Computed values

HSE06 run on BeIn8PbSe20Zn5 (space group No. 82) finished: computed energy gap = 1.14 eV
HSE06 run on Cu2Ga3La (space group No. 191), (10-10) biaxial strain, ε∥ = +1.6%, ε⊥ = 0 finished: computed energy gap = 0.00 eV
HISS run on N2Pb3Sc8Sn (space group No. 38) finished: computed energy gap = 0.00 eV
HSE06 run on AgGaSe2 (space group No. 84) finished: computed energy gap = 3.21 eV; vs experiment: AgGaSe2 (I-42d): band gap 1.8 eV
HSE06 run on BiCsKLaS4 (space group No. 10) finished: computed energy gap = 2.71 eV
LDA run on Mg2OS (space group I-42d) finished: computed energy gap = 2.52 eV
HSE12s run on Hf2N2O (space group No. 139) finished: computed energy gap = 3.11 eV
r2SCAN run on Cu2GeTe3 (space group Imm2), -0.75% uniaxial strain along [001] finished: computed energy gap = 0.00 eV
LAK run on O12Ti3Y4 (space group No. 148) finished: computed energy gap = 3.50 eV
PBEsol+DMFT run on CdRu2Y3 (space group No. 123) finished: computed energy gap = 0.00 eV
r2SCAN run on CuLaNiSi2 (space group No. 129), +1% equibiaxial strain in (001) finished: computed energy gap = 0.00 eV
r2SCAN run on S3SeSi2Y6 (space group No. 12) finished: computed energy gap = 0.00 eV
HSE06 run on O9ScSr3V2 (space group No. 164) finished: computed energy gap = 0.82 eV
HSE06 run on LiNbO3 (space group P63) finished: computed energy gap = 4.93 eV; vs experiment: LiNbO3 (R3c): optical gap 3.81 eV (powder, direct allowed Tauc fit, UV-Visible Tauc plot)
DD-r²SCANH run on SSeSi (space group No. 46) finished: computed energy gap = 4.47 eV
B3PW91 run on B7NP6 (space group No. 119), [001] axis strained uniaxially by -2.4% finished: computed energy gap = 1.71 eV
HSE06 run on Cd3Mg2Sc2Zn (space group No. 115) finished: computed energy gap = 0.00 eV
r2SCAN run on La3Pd2Si4Zn2 (space group No. 71) finished: computed energy gap = 0.00 eV
HSE06 run on AgIn0.75Ga0.25Se2 (space group No. 122), randomly mixed alloy finished: computed energy gap = 1.03 eV
PBE0 run on B1 PbTe finished: computed energy gap = 1.80 eV; vs experiment: band gap 0.29 eV (cubic, 300 K)
HSE06 run on La4PdS7 (space group No. 12) finished: computed energy gap = 0.57 eV
HSE06 run on SrCd2N2 (space group P-3m1) finished: computed energy gap = 0.46 eV
optB88-vdW run on AsRhSr (space group No. 198), (001) surface plane, thickness t = 13.0 Å finished: computed energy gap = 0.00 eV
HSE06 run on BaCuFS (space group No. 129) finished: computed energy gap = 2.76 eV; vs experiment: band gap 3.2 eV (P4/nmm, 298 K, bulk, undoped)
HSE06 run on C7H2Cl3N (space group No. 14) finished: computed energy gap = 4.33 eV
HSE06+D3(BJ) run on Pt3S3SeTe2 (space group No. 156) finished: computed energy gap = 0.00 eV
r2SCAN run on Sr4YZn5 (space group No. 123) finished: computed energy gap = 0.00 eV
r2SCAN run on AlGa2In2N5 (space group No. 166), in the unit cell of Sc2In2AlN5 finished: computed energy gap = 1.06 eV
optB88-vdW run on Ir3Sn2Ti2 (space group No. 160), (11-20) surface plane, thickness t = 6.6 Å finished: computed energy gap = 0.00 eV
vdW-DF2 run on tetragonal O3SnSr (space group No. 140), uniaxial ε_[110] = -3.6%, ε⊥ = 0 finished: computed energy gap = 2.20 eV; vs experiment: unstrained O3SnSr (Pnma): band gap 3.88 eV (powder, optical absorption edge)
HSE06 run on Na2PbGeBr6 (space group R3) finished: computed energy gap = 2.98 eV
HSE06 run on Hf2NZr (space group No. 65) finished: computed energy gap = 0.00 eV